PET-OMAD-S (machine-learned potential) run on Se₅Sn₃TeZn₃ (P4mm) finished: formation energy = -0.35 eV/atom
r2SCAN+U run on Suzuki-phase Cl₈FeNa₆ finished: nearest neighbours (Fe–Cl) = 2.53 Å, nearest neighbours (Na–Cl) = 2.79 Å
TASK run on AlCuTe₂ (I4̄2d), pressurized to 1.5 GPa finished: theoretical band gap = 2.19 eV; vs experiment: AlCuTe2 (I-42d) at ambient pressure: band gap = 2.06 eV
r2SCAN+rVV10 run on 3R-Se₂Ta, neutral V_Se defect, Wyckoff position 3a at (0, 0, 0.42), Se-rich limit finished: formation energy = 2.54 eV
r2SCAN run on Zr6CoNi (I4/mmm) finished: net magnetic moment = 0.06 μB/atom
r2SCAN run on Y5Pd2As (I4/mcm) finished: shear modulus = 21.3 GPa, Young's modulus = 58.3 GPa, Poisson ratio = 0.37, density = 6.19 g/cm³, hydrostatic bulk modulus = 71.4 GPa, universal anisotropy index = 5.1
PBEsol run on Co₂GaHf (P6₃/mmc), W_Hf defect, 12.5% W substitution finished: density of states within about 0.4 eV of the Fermi level = 1.083 states/eV per atom
r2SCAN run on SrZr(PO4)2 (P-1) finished: elastic constant (C24) = -9.1 GPa, elastic constant (C25) = -3.7 GPa, elastic constant (C26) = 10.1 GPa, elastic constant (C34) = -14.0 GPa, elastic constant (C35) = 19.9 GPa, elastic constant (C36) = -0.1 GPa
r2SCAN run on AsIrZr₂ (P2₁/m) finished: bulk modulus = 151 GPa
r2SCAN run on ErSi (Cmcm) finished: interband ε2 (3 eV) = 15, interband ε2 (5 eV) = 9.7
optB86b-vdW run on crednerite CuMnO₂ finished: spin moment of Mn = 3.09 μB; vs experiment: ordered moment = 3.03 μB (for Mn, roughly, at 4 K, by neutron diffraction, on a powder)
r2SCAN run on MgN₂Sn (I4̄2d) finished: largest shear thickness coupling k2 = 4.0 %, largest clamped film e31f = 0.64 C/m², largest harvesting figure = 4.6 GPa
rev-vdW-DF2 run on Bi3PS3Te3 (Pm) finished: formation energy = -0.19 eV/atom
r2SCAN run on Al₃Zr₄ (P6/mmm) finished: volume = 19.8 Å³/atom
r2SCAN+rVV10 run on Bi₂S₂Se (Immm), (101) surface, half a plane of Se termination above S, from the bulk band edges finished: surface electron affinity = 4.56 eV
r2SCAN+rVV10 run on Cd₂MgSSe₂ (Cmc2₁) finished: nearest neighbours (Mg–S) = 2.44 Å, nearest neighbours (Cd–S) = 2.54 Å, nearest neighbours (Mg–Se) = 2.56 Å
r2SCAN+rVV10 run on Mn₃MoNb₂ (R3̄m) (remark: doubtful) finished: theoretical band gap = 0.00 eV
r2SCAN+rVV10 run on GeSb2S4 (I-4m2) finished: volume = 22.7 Å³/atom
r2SCAN shifted to the HSE06 gap run on K3ReClF6 (P4/mbm) finished: refractive index at 589 nm (across c) = 1.52, refractive index at 589 nm (along c) = 1.53
r2SCAN+rVV10 run on Br₄O₂PuRb₂ (C2/m) finished: hole mass (along b) = 0.96 m_e, hole mass (at 20° from [10−1]) = 2.6 m_e, hole mass (at 18° from [101]) = 8.5 m_e
r2SCAN with spin–orbit coupling run on BaSr3O4 (Pm-3m) finished: valence split off energy = 0.32 eV, valence spin splitting = 0.00 meV, valence spin splitting coefficient α = 0.00 eV Å, conduction split off energy = 0.013 eV, conduction spin splitting = 0.00 meV
HSE06 with spin–orbit coupling run on CuAu-ordered CuInS₂, valence-band holes finished: Seebeck coefficient at 300 K (doping 1e+18 per cm³) = 584 μV/K, Seebeck coefficient at 300 K (doping 1e+19 per cm³) = 388 μV/K, Seebeck coefficient at 300 K (doping 1e+20 per cm³) = 205 μV/K, Seebeck coefficient at 300 K (doping 1e+21 per cm³) = 65 μV/K
r2SCAN run on K₂Mg₂O₇Si₂ (P3̄1m) finished: shear modulus = 81 GPa, Young's modulus = 199 GPa
r2SCAN run on BaAlSiH (P3m1) finished: electrons per atom (filled shells, Ba 5p) = 6.0, band centre from the valence band top (filled shells, Ba 5p) = -13.04 eV, electrons per atom (filled shells, Al 3p) = 2.2, band centre from the valence band top (filled shells, Al 3p) = -3.38 eV, electrons per atom (filled shells, Si 3p) = 3.6, band centre from the valence band top (filled shells, Si 3p) = -1.43 eV
r2SCAN run on NW (Pnma), (001) surface finished: surface energy = 1.27 J/m2
r2SCAN+U run on Li₂MnO₁₂P₄ (Pnma) finished: energy above hull = 10 meV/atom, density = 2.88 g/cm³
r2SCAN run on B₄Fe₂W (Immm) finished: density = 9.61 g/cm³, energy above competing phases = 56 meV/atom, cohesive energy = 6.26 eV/atom, states at Fermi level = 0.30 per eV per atom
r2SCAN run on Y2AgF7 (R-3m) finished: bulk modulus = 78 GPa
r2SCAN run on Fe4PdPt15 (P4/mmm) finished: sizes of spin moments (with spin-orbit coupling, Fe) = 3.57 μB
r2SCAN shifted to the HSE06 gap run on NaCaAlF₆·H₂O (C2/c) finished: refractive index at long wavelengths = 1.42, electronic permittivity = 2.01, refractive index at 589 nm = 1.42, birefringence at long wavelengths = 0.017, birefringence at 589 nm = 0.017, Abbe number = 120; vs experiment: refractive index = 1.413 (pachnolite, single crystal, at 589 nm, optically anisotropic), size of the birefringence = 0.009 (pachnolite, single crystal, at 589 nm)
r2SCAN+rVV10 run on PaRb₂ScSe₄ (P2/m) finished: formation energy = -1.69 eV/atom
r2SCAN with HSE06's shift run on non-crystalline SiNO (atomic ratio Si:N:O = 81:12:7, ρ = 2.475 g/cm³) (remark: a learned potential made the glass; this method failed a lab check: refractive index) finished: refractive index at 633 nm = 3.827